formula & symmetry & case & method & V/N [Å³ per atom] & observed \\
\hline
ZrNb2N4 & P4/mmm & - & r2SCAN & 12.1 & - \\
CaBiBr2 & R-3m & - & rev-vdW-DF2 & 34.7 & - \\
AlNbO4 & F-43m & - & r2SCAN & 23.6 & - \\
zinc blende MgSe & - & - & r²SCAN+rVV10 & 26.0 & - \\
TiNb2CN2 & P-3m1 & - & r2SCAN & 10.5 & - \\
VWSi4 & P4/mmm & - & PBEsol & 12.9 & - \\
Na2Hf(OH)6 & R-3 & - & r²SCAN+rVV10 & 9.4 & volume 9.84 Å³/atom (diffraction) \\
Tl2UO4 & P-3m1 & - & r²SCAN+rVV10 & 17.5 & - \\
Cs2Sr2(CO3)3 & I2_13 & - & r2SCAN & 15.9 & - \\
Ti2NbCN2 & I4/mmm & - & PBEsol & 9.9 & - \\
Al3NSb2 & I-4m2 & - & PET-OMat-S (machine-learned potential) & 21.5 & - \\
Pb2SnSe3 & P-3m1 & - & MACE-MPA-0 (machine-learned potential) & 29.4 & - \\
alpha-Sn & Fd-3m & pressurized to 0.5 GPa & PET-MAD-S 1.6 (machine-learned potential) & 35.2 & Sn (Fd-3m) at ambient pressure: volume 34.19 Å³/atom (diffraction) \\
BaCd2Sb2 & P-3m1 & - & PET-OMAD-S (machine-learned potential) & 31.4 & - \\
TaO2F & Cc & - & r²SCAN+rVV10 & 13.8 & - \\
NbSbO4Cl2 & Pm & - & r²SCAN+rVV10 & 18.0 & - \\
K2ZnPH & I4mm & - & r2SCAN & 29.8 & - \\
Zn2STe & P-4m2 & - & Stillinger-Weber (force field) & 24.2 & - \\
Li2O & Fm-3m & - & PET-OMat-S (machine-learned potential) & 8.2 & volume 8.19 Å³/atom (diffraction) \\
LiY2TeBr5 & Pm & - & rev-vdW-DF2 & 28.2 & - \\
NbSiSe4I4 & P-1 & - & r²SCAN+rVV10 & 34.6 & - \\
SrCuSF & Cmme & - & r2SCAN & 18.2 & SrCuSF (P4/nmm): volume 16.94 Å³/atom (diffraction) \\
Ag2CoF5 & C2/c & - & PBEsol & 12.8 & - \\
cubic diamond (C) & - & -0.8% (001) biaxial strain & r2SCAN & 5.6 & unstrained C (Fd-3m): volume 5.67 Å³/atom (283 K, diffraction) \\
delta′-NbN & P63/mmc & - & PBE & 10.8 & volume 10.55 Å³/atom (diffraction) \\
Sn(BF4)F & P-1 & - & r2SCAN & 14.0 & - \\
Ti3AlC & Pm-3m & -2.25% biaxial strain in the (001) plane & PBEsol & 13.7 & - \\
Ca4ZrPt2Ag2 & I4/mmm & - & PBEsol & 23.4 & - \\
antifluorite Na2S & - & +1% (001) biaxial strain & MACE-MPA-0+D3(BJ) (machine-learned potential) & 22.8 & unstrained Na2S (Fm-3m): volume 23.39 Å³/atom (diffraction) \\
AlBPSb & P3m1 & pressurized to 3 GPa & PBEsol+D3(BJ) & 18.5 & - \\
Ac2MnPdO6 & R-3 & - & r²SCAN+U & 13.1 & - \\
purple plague (AuAl2) & Fm-3m & - & LDA & 17.6 & volume 18.00 Å³/atom (diffraction) \\